DFT results

Calculations on O3S (No. 14) with r²SCAN+D3(BJ) (remark: doubtful) yield a cell parameter a of 6.095 Å and a unit-cell parameter c of 8.956 Å. Experimentally, O3S (P21/c) has a = 6.2, b = 4.06, c = 9.31 Å (X-ray diffraction, on the paper's own axes). With r2SCAN, we obtain for N incorporated on the O sublattice (site 1 of 4) in alpha-As2Cu2O7 (1 in 28) (remark: not the ground state) a cell parameter a of 7.382 Å, a b-axis length of 8.183 Å, a unit-cell parameter c of 9.831 Å, an avg. dopant–NN distance (2 neighbors) of 1.753 Å and a per-atom volume change ΔV/V0 of -0.226 %. Calculations on Sc substituting for Sn in Cu2ZnSnS4 (I-42m) (1 in 5) with r2SCAN yield a cell parameter a of 5.410 Å, a unit-cell parameter c of 10.82 Å, an avg. dopant–NN distance (4 neighbors) of 2.451 Å and a per-atom volume change ΔV/V0 of -0.098 %. With HSE06+D3, we obtain for CO (No. 62) (remark: doubtful: two programs disagree under rVV10) a cell parameter a of 7.593 Å, a b-axis length of 5.824 Å and a unit-cell parameter c of 3.952 Å. Calculations on massicot (OPb) (+2.4% biaxial strain in the (100) plane) with r²SCAN+rVV10 yield a cell parameter a of 5.842 Å, a b-axis length of 5.635 Å, a unit-cell parameter c of 4.834 Å, a ρ of 9.316 g cm⁻³, a mean nearest-neighbour (NN) spacing of 2.229 Å and a minimum distance from O to its nearest neighbors of 2.229 Å. Measurements on OPb (Pbcm) find a = 5.489, b = 5.891, c = 4.775 Å (diffraction, on the paper's own axes). Measurements on unstrained OPb (β, orthorhombic (massicot), Pbcm) find a density of 9.6 g/cm³. With r2SCAN, we obtain for AsIrTe (No. 198) a cell parameter a of 6.205 Å, a ρ of 10.97 g cm⁻³ and a mean nearest-neighbour (NN) spacing of 2.552 Å. Experimentally, AsIrTe (pyrite type, Pa-3) has a density of 11.19 g/cm³ (298 K, X-ray density). With r2SCAN, we obtain for manganese gold carbide (Mn2AuC) (No. 12) a cell parameter a of 5.062 Å, a b-axis length of 2.928 Å, a unit-cell parameter c of 6.800 Å, a ρ of 10.86 g cm⁻³, a mean nearest-neighbour (NN) spacing of 2.196 Å and an average distance between Mn and its 3 nearest neighbours of 2.001 Å. With revPBE, we obtain for bixbyite O3Y2 a cell parameter a of 10.721 Å. In experiments on it, a = 10.6 Å (bixbyite, phase in directionally solidified NiO-O3Y2 eutectic, X-ray diffraction).